MgHg$_4$Zn$_2$Te$_7$ (Imm2, orthorhombic) by DFT-r2SCAN => average electron effective mass 0.04 m_e
double perovskite Sr$_2$CaUO$_6$ by r²SCAN shifted to the HSE06 gap => long-wavelength refractive index 1.91, high-frequency dielectric constant ε$_∞$ 3.66, optical constant n at 589 nm 1.95, Δn (long-wavelength limit) 0.018, 589 nm birefringence 0.019, Abbe number V$_d$ 36
RbYTiS4 (P21/m) by r²SCAN + SOC => VB spin splitting 0.00 meV, valence-band spin-splitting coefficient α 0.00 eV Å, conduction-electron spin splitting 0.00 meV, spin-splitting coefficient α for conduction electrons 0.00 eV Å
TaW$_4$MoN$_6$ (P3m1, trigonal) by PBEsol+DMFT => largest local d moment surviving at long times in the paramagnet 0.180 μ_B, largest instantaneous d-shell magnetic moment 1.763 μ_B, ratio of the quasiparticle effective mass to the band mass 1.032
lead chlorapatite (Pb$_5$(PO$_4$)$_3$Cl) by r²SCAN+D4 => cell volume per atom 15.2 Å³ per atom; vs measured: volume 15.14 Å³/atom (diffraction)
Pd$_4$AgAuSn$_2$ (P4/nmm, tetragonal), (2,2) superlattice by DFT-r2SCAN => formation energy from the elements -0.37 eV/atom
Ti3N4 (Pm-3m) by r²SCAN+rVV10 => maximum on-site magnetic moment 0.28 μ_B, magnetization 0.12 T, magnitude of the spin polarization at the Fermi level 58 %, energy by which FM order is favored over the best competing order 15 meV per magnetic atom
Mg$_3$IrSn$_3$ (P6$_3$/mmc, hexagonal) by DFT-r2SCAN => L* 84, CIE 1976 a* coordinate 1, CIELAB b* 4, C* (CIELAB color) 4
Sr$_2$CoO$_4$ (I4/mmm, tetragonal) by r²SCAN+U => interband part of Im ε(ω) at a photon energy of 0.5 eV 2.9, interband part of Im ε(ω) at a photon energy of 0.75 eV 1.4, interband part of Im ε(ω) at a photon energy of 1 eV 1.4, interband part of Im ε(ω) at a photon energy of 1.25 eV 0.94, interband part of Im ε(ω) at a photon energy of 1.5 eV 2.1, interband part of Im ε(ω) at a photon energy of 2 eV 6.0
MgAu$_2$HF$_{11}$ (P2$_1$/c, monoclinic) by r²SCAN+rVV10 => hole density-of-states effective mass 10 m_e, VB effective density of states at 300 K 8.1e+20 cm⁻³, VB1–VB2 splitting 0.00 eV
Al2SiTe (I-42d) by DFT-HSE06 => calculated min. direct gap 1.59 eV, ρ 3.30 g/cm³, E$_{hull}$ (compound itself excluded from the hull) 36 meV/atom
K$_2$MnSi$_4$O$_{10}$ (P$\bar{1}$, triclinic) by r²SCAN+U => valence band edge splitting ΔE$_v$ between spin channels 1.79 eV, energy separation between the spin-up and spin-down conduction band minima 0.14 eV
CuNpF6 (P-1) by DFT-r2SCAN => minimum copper–fluorine bond distance d$_{min}$ 1.92 Å, minimum neptunium–fluorine bond distance d$_{min}$ 2.12 Å
CaCuIn (P-62m) by DFT-r2SCAN => visible transmittance T$_{vis}$ at a film thickness of 10 nm 33 %, width of the photon-energy range with hyperbolic dispersion 0.00 eV, average interband ε₂ between 800 and 2500 nm 34
BaCuO2 (Cmcm), (110) surface, ending in Ba over O, from the bulk band edges by DFT-r2SCAN => E$_{vac}$ − E$_{CBM}$ 1.49 eV
La$_4$Mg$_3$Co$_2$ (P2/m, monoclinic) by DFT-r2SCAN => MFA critical temperature T$_c$ 594 K, Curie–Weiss θ 592 K
Fr$_2$CaH$_4$ (I4/mmm, tetragonal) by DFT-r2SCAN => convex hull distance ΔE$_{hull}$ 0.0 meV/atom, ρ 4.80 g/cm³, energy of formation including the spin-orbit interaction -0.407 eV/atom
Zr$_2$Ir$_3$Si$_4$ (Cmce, orthorhombic) by DFT-r2SCAN => formation energy from the elements -0.99 eV/atom
amorphous Si51H49 at 1.983 g/cm³ by r²SCAN+rVV10 (remark: a learned potential made the glass) => harmonic vibrational heat capacity per unit mass at 500 K 1.22 J g⁻¹ K⁻¹, harmonic vibrational heat capacity per unit mass at 600 K 1.29 J g⁻¹ K⁻¹
BaFe$_2$Se$_3$ (Pm, monoclinic) by r²SCAN+rVV10 => root-mean-square displacement of selenium atoms along a at 298 K 0.154 Å, rms displacement u$_{rms}$ of Se along [010] at T = 298 K 0.108 Å, Se c-axis RMS displacement at 298 K 0.129 Å
α-V2O5 (Pmmn), +1.5% biaxial strain in the (100) plane by HLE17 => calculated band gap E$_g$ 1.96 eV; vs measured: unstrained V2O5 (orthorhombic alpha-V2O5, Pmmn): optical gap 2.47 eV (powder, UV-Vis absorption)
K$_2$Ag$_2$CaCl$_6$ (C2/m, monoclinic) by r²SCAN+rVV10 => density-of-states mass of conduction electrons 0.51 m_e, N$_c$ at 300 K 9.1e+18 cm⁻³, splitting between the lowest and second-lowest conduction bands 1.65 eV, hole effective mass m$_p$* 2.5 m_e, hole density-of-states effective mass 3.4 m_e, VB effective density of states at 300 K 1.6e+20 cm⁻³
Ti$_2$TaRh$_3$ (P4/mmm, tetragonal) by DFT-r2SCAN => bare conduction-electron plasma energy E$_p$ 5.00 eV, smallest principal Drude plasma energy ħω_p 4.80 eV, lowest-energy plasmon 12.09 eV, α$_s$ (opaque sample) 40 %, visible transmittance T$_{vis}$ at a film thickness of 10 nm 19 %, width of the photon-energy range with hyperbolic dispersion 0.00 eV
Na$_2$MnP$_2$O$_7$ (disodium manganese diphosphate) (P$\bar{1}$, triclinic) by r²SCAN+U => phonon free energy F$_{ph}$(50 K) 81 meV/atom, phonon free energy F$_{ph}$(100 K) 79 meV/atom, phonon free energy F$_{ph}$(200 K) 69 meV/atom, phonon free energy F$_{ph}$(298 K) 51 meV/atom, phonon free energy F$_{ph}$(600 K) -36 meV/atom, phonon free energy F$_{ph}$(1000 K) -203 meV/atom
CaNi$_3$Zn$_2$ (P6/mmm, hexagonal) by DFT-r2SCAN => interband part of Im ε(ω) at a photon energy of 0.5 eV 29, interband part of Im ε(ω) at a photon energy of 0.75 eV 40, interband part of Im ε(ω) at a photon energy of 1 eV 31, interband part of Im ε(ω) at a photon energy of 1.25 eV 43, interband part of Im ε(ω) at a photon energy of 1.5 eV 24, interband part of Im ε(ω) at a photon energy of 2 eV 13
Co$_2$Pt$_2$NiAl (P4mm, tetragonal) by DFT-r2SCAN => formation energy from the elements -0.25 eV/atom
cubic Ir(110)/cubic Sc$_2$O$_3$(110) interface by r²SCAN+rVV10 (remark: this method failed a lab check: work of separation) => work of separation 2.02 J m-2
amorphous Zn60Sn23In17 oxide by r²SCAN+rVV10 (remark: a learned potential made the glass) => harmonic vibrational heat capacity per unit mass at 100 K 0.198 J g⁻¹ K⁻¹, harmonic vibrational heat capacity per unit mass at 150 K 0.283 J g⁻¹ K⁻¹, harmonic vibrational heat capacity per unit mass at 200 K 0.347 J g⁻¹ K⁻¹, harmonic vibrational heat capacity per unit mass at 250 K 0.394 J g⁻¹ K⁻¹, harmonic vibrational heat capacity per unit mass at 300 K 0.427 J g⁻¹ K⁻¹, harmonic vibrational heat capacity per unit mass at 400 K 0.469 J g⁻¹ K⁻¹
TaN(10$\bar{1}$1) (P$\bar{6}$2m)/cubic CsPbF$_3$(100) interface by r²SCAN+rVV10 => shortest interatomic distance across the interface 1.96 Å, interface dipole 0.853 eV
CoPtCu$_{10}$ (C2/m, monoclinic), P = 3 GPa by DFT-HSE06 => near-Fermi-level density of states (DOS, window half-width ≈ 0.4 eV) 0.229 states/eV per atom, spin polarization near E$_F$ -4.60 %, largest on-site spin moment 2.004 μ_B
MoN$_2$ (molybdenum dinitride) (P6$_3$/mmc, hexagonal) by DFT-r2SCAN => √⟨u²⟩ per Cartesian component for Mo at 0 K 0.026 Å, √⟨u²⟩ per Cartesian component for N at 0 K 0.045 Å
Sn2GeSiO8 (Cmm2) by DFT-PBEsol => minimum optical phonon frequency ω$_{min}$ at the Γ point (imaginary modes negative) 131.6 cm^-1, one-third of the trace of the high-frequency dielectric tensor 4.387, κ$_l$,avg (300 K) 17.77 W m⁻¹ K⁻¹, κ$_l$,avg (300 K, no isotope scattering) 18.34 W m⁻¹ K⁻¹, mean long-wavelength refractive index 2.095